First-principles data

crystal; symmetry; system; measured; theory; remark; result
tetragonal Nb₂SnTi; P4/mmm; -; -; r²SCAN; -; "unscreened plasma frequency 4.08 eV; root mean square (RMS) electron velocity on the Fermi surface 4.15 ×10⁵ m/s; product of electrical resistivity ρ and carrier mean free path λ 13.0 ×10⁻¹⁶ Ω m²; smallest intraband plasma frequency 3.91 eV; ħω_p (max) 4.16 eV; ρ × λ (best axis) 12.9 ×10⁻¹⁶ Ω m²"
monoclinic Co₃MgNb₂Sb₃; Cc; -; -; r²SCAN; -; "elastic stiffness C11 258 GPa; elastic stiffness C12 86.3 GPa; elastic stiffness C13 93.5 GPa; elastic stiffness C22 256 GPa; elastic stiffness C23 96.6 GPa; elastic stiffness C33 249 GPa"
tetragonal AgCuGeHgSe₄; I4̄; -; -; r2SCAN+rVV10; -; "pressure shift rate of the highest-frequency vibrational mode 5.9 cm-1/GPa; Grüneisen parameter of the highest-frequency mode 1.36; γ_min for phonon modes with ω ≥ 50 cm-1 0.1; K0 62 GPa"
orthorhombic B₄RhY; Pbam; B and Rh on each other's sites, charge: 0; -; r²SCAN; -; close anti-site pair energy 2.83 eV
diamond-cubic germanium; Fd3̄m; (N_Ge + Si_Ge) complex; -; HSE; shallow levels aren't counted; "q_max (most positive stable charge) 1 e; most negative thermodynamically stable charge state -1 e"
monoclinic Fe₂Ir₅Ni₂; C2/m; -; -; HSE; not the ground state; calculated electronic band gap 0.00 eV
monoclinic hafnium molybdate; C2/c; electrons; -; r2SCAN + SOC; -; "max. power factor/τ (T = 300 K) 6.6 ×10¹⁰ W/(m K² s); max. power factor/τ (T = 600 K) 15 ×10¹⁰ W/(m K² s); max. power factor/τ (T = 900 K) 18 ×10¹⁰ W/(m K² s)"
Cr₃C(010) (Pnma) grown on Se(101̄0) (P3₁21); -; -; -; r2SCAN+rVV10; -; "shortest interfacial contact distance 2.36 angstrom; interface dipole (ID) -0.18 eV"
tetragonal BeK₂SnTe₄; I4̄2m; -; -; Boltzmann equation in r2SCAN; -; "Wigner coherence term as a fraction of the total lattice thermal conductivity at 300 K (r2SCAN, Boltzmann transport) 6.65 %; κL,max/κL,min at 300 K (r2SCAN, BTE) 3.14; lowest principal lattice thermal conductivity at 300 K from the phonon Boltzmann equation with r2SCAN force constants 0.66 W/m·K; mean fractional phonon linewidth at T = 300 K from r²SCAN Boltzmann transport calculations 3.00 %; average lattice thermal conductivity at 300 K from the Boltzmann transport equation with r2SCAN 1.13 W/m·K"
Pd3AgS; Pma2; -; -; r²SCAN; -; ρλ product along the least favorable axis 26.7 ×10⁻¹⁶ Ω m²
tetragonal BiPd₁₄Y; P4/mmm; -; -; r²SCAN; -; V/N 16.0 Å³ per atom
triclinic C₁₀H₁₄N₃O₈P; P1̄; -; -; HSE; -; "calculated minimum direct band gap 3.02 eV; calculated band gap with SOC 3.02 eV"
Y2Se; R-3m; (10-14) surface; -; r²SCAN; -; E_surf 0.70 J m-2
tetragonal AgCoCu₃; I4mm; -; -; r2SCAN+rVV10; -; "density of states N(E) averaged over approximately EF ± 0.4 eV 0.452 states/eV per atom; near-EF spin polarization -42.54 %; maximum atom-resolved spin moment 1.940 μ_B"
alpha-PbO2-type tin dioxide; -; -; SnO2 (Pbcn): band gap = 3.74 eV (film, optical transmission); HSE; -; calculated smallest direct gap 3.220 eV
TiAl₃(112) (I4/mmm) grown on NiAl(110) (Pm3̄m); -; -; -; r2SCAN+rVV10; -; "work of separation per unit area 2.92 J m-2; shortest interfacial contact distance 2.34 angstrom; junction contact potential -0.62 eV"